compound, source, unit-cell volume
"LiMn2O4 (Fd-3m, Z = 8, diffraction)", measured, "559.6 Å³, or 9.99 Å³ per atom"
"Ti6Sn5 (hexagonal, P63/mmc, 22 atoms per cell, X-ray diffraction)", measured, "418.9 Å³, or 19.04 Å³ per atom"
"Ti5Si3 (D8_8, Mn5Si3 type, P63/mcm, Z = 2)", measured, "249.4 Å³, or 15.58 Å³ per atom"
"Li2NiGe3O8 (P4332, Z = 4, diffraction)", measured, "547.5 Å³, or 9.78 Å³ per atom"
"H3C2O (P-1, Z = 8, diffraction)", measured, "450.4 Å³, or 9.38 Å³ per atom"
"Tm (P63/mmc, 2 atoms per cell, 293 K)", measured, "59.89 Å³, or 29.95 Å³ per atom"
"RbI (Fm-3m, Z = 4, diffraction)", measured, "393.7 Å³, or 49.21 Å³ per atom"
"Cs2SbCl6 (I41/amd, 72 atoms per cell, powder neutron diffraction)", measured, "2301 Å³, or 31.96 Å³ per atom"
"LiBC4O8 (Pnma, Z = 4, 295 K, diffraction)", measured, "637 Å³, or 11.37 Å³ per atom"
"MnLu2S4 (spinel, Fd-3m, Z = 8)", measured, "1303 Å³, or 23.26 Å³ per atom"
"RbH2PO4 (paraelectric tetragonal, I-42d, 32 atoms per cell, 298 K, neutron diffraction)", measured, "422.4 Å³, or 13.20 Å³ per atom"
"CdH4C4N6Cl2 (C2/c, Z = 8, 213 K, diffraction)", measured, "1832 Å³, or 13.47 Å³ per atom"
"BaSm2PtO5 (P4/mbm, Z = 2, diffraction)", measured, "263.6 Å³, or 14.64 Å³ per atom"
"Ti7Br16 (Pnnm, Z = 2, diffraction)", measured, "1172 Å³, or 25.48 Å³ per atom"
"Ca3In4Ni8 (P63mc, Z = 2, diffraction)", measured, "526.4 Å³, or 17.55 Å³ per atom"
"GdCl3 (P63/m, 8 atoms per cell, diffraction)", measured, "192.7 Å³, or 24.09 Å³ per atom"
"U (Cmcm, 4 atoms per cell, diffraction)", measured, "82.71 Å³, or 20.68 Å³ per atom"
"KNiPO4 (Pna21, 28 atoms per cell, diffraction)", measured, "395.3 Å³, or 14.12 Å³ per atom"
"SrNiSn3 (I4mm, 10 atoms per cell, single crystal, single-crystal X-ray diffraction)", measured, "244.4 Å³, or 24.44 Å³ per atom"
"La2Hf2O7 (pyrochlore, Fd-3m, Z = 8)", measured, "1249 Å³, or 14.20 Å³ per atom"
"MnSi (cubic, P213, Z = 4)", measured, "94.82 Å³, or 11.85 Å³ per atom"
"UMn2 (Fd-3m, 24 atoms per cell, diffraction)", measured, "367.5 Å³, or 15.31 Å³ per atom"
"ZrFe2Zn20 (Fd-3m, 184 atoms per cell, polycrystal, powder X-ray diffraction)", measured, "2709 Å³, or 14.73 Å³ per atom"
"K2SiF6 (Fm-3m, 36 atoms per cell)", measured, "539.8 Å³, or 14.99 Å³ per atom"
"Mg3Tb (BiF3 type, Fm-3m, 16 atoms per cell, Mg-rich composition, about 22 at.% Tb)", measured, "389 Å³, or 24.31 Å³ per atom"
"Cs2NaFeF6 (R-3m, hexagonal axes, Z = 6, diffraction)", measured, "1043 Å³, or 17.39 Å³ per atom"
"ZnSe (wurtzite, P63mc, 4 atoms per cell)", measured, "89.58 Å³, or 22.39 Å³ per atom"
"CoSn2 (C16, I4/mcm, Z = 4)", measured, "219.4 Å³, or 18.28 Å³ per atom"
"GdFe4P12 (Im-3, 34 atoms per cell, powder XRD)", measured, "473.9 Å³, or 13.94 Å³ per atom"
"ThN (Fm-3m, 8 atoms per cell, diffraction)", measured, "136.6 Å³, or 17.07 Å³ per atom"
"Ba5Ho8Zn4O21 (I4/m, Z = 2, diffraction)", measured, "1082 Å³, or 14.23 Å³ per atom"
"C3H8O7 (P-1, 36 atoms per cell, 295 K, diffraction)", measured, "270.2 Å³, or 7.50 Å³ per atom"